Calculated properties

| formula | symmetry | system | theory | minimum direct G0W0 band gap (r2SCAN starting point) [eV] | r2SCAN-based G0W0 direct–fundamental gap difference [eV] | measured |
|---|---|---|---|---|---|---|
| RbF3 | P212121, No. 19 | start: r²SCAN | G₀W₀@r2SCAN | 7.08 | 0.05 | - |
| SbSiTe3 | R-3, No. 148 | start: r²SCAN | G₀W₀@r2SCAN | 0.78 | 0.00 | band gap = 0.6 eV (powder, optical absorption edge) |
| ZnAl2SiN4 | Pmc21, No. 26 | start: r²SCAN | G₀W₀@r2SCAN | 5.82 | 0.24 | - |
| Y2(SeO3)2(SeO4) | C2/c, No. 15 | - | G₀W₀@r2SCAN | 6.33 | 0.07 | - |
| cubic Sc2O3 | - | start: r²SCAN | G₀W₀@r2SCAN | 6.54 | 0.00 | band gap = 6.0 eV (cubic) |
| CdAs2O6 | P-31m, No. 162 | - | G₀W₀@r2SCAN | 5.30 | 0.44 | - |
| Ba2SiO4 | P213, No. 198 | start: r²SCAN | G₀W₀@r2SCAN | 6.50 | 0.03 | - |
| BaS3O9 | Imm2, No. 44 | - | G₀W₀@r2SCAN | 6.92 | 0.03 | - |
| Tl2ZrTe3 | P21/m, No. 11 | start: r²SCAN | G₀W₀@r2SCAN | 0.60 | 0.14 | - |
| Mg2Si2AsP3 | C2 | - | G₀W₀@r2SCAN | 2.27 | 0.00 | - |